Formula; Symmetry; System; Theory; Result; measured
La2Ni3Zn2; C2/m; -; r²SCAN; "electrons per atom (filled shells, La 5d) 2.6; band centre from the Fermi level (filled shells, La 5d) -2.30 eV; electrons per atom (filled shells, La 4f) 0.2; band centre from the Fermi level (filled shells, La 4f) -1.61 eV; electrons per atom (filled shells, Ni 3d) 8.9; band centre from the Fermi level (filled shells, Ni 3d) -1.76 eV"; -
CaRhIr2B2; Cmmm; -; r²SCAN; mean interband ε2 from 800 to 2500 nm 21; -
ZnH4C4O4; C2/c; -; r²SCAN; "energy above hull 104 meV/atom; cohesive energy 4.86 eV/atom; density 2.24 g/cm³"; -
Ba2PdCu3; Fmmm; -; r²SCAN; bulk modulus 48 GPa; -
Mg3FeO4; Fmmm; -; r²SCAN+U; "mean Bader basin volume (Mg) 4.5 Å³; mean Bader basin volume (Fe) 9.0 Å³; mean Bader basin volume (O) 13.5 Å³"; -
brookite (titanium dioxide); -; -; HSE; calculated band gap 3.87 eV; band gap = 3.3 eV (brookite)
molybdenum(III) oxide; R-3c; neutral O-site vacancy (V(O)), O-rich; r²SCAN+U; formation energy 5.31 eV; -
cubic barium disilicide; -; -2.4% biaxial strain in the (001) plane; HSE; volume 24.5 Å³ per atom; unstrained BaSi2 (P-3m1): volume = 25.20 Å³/atom (diffraction)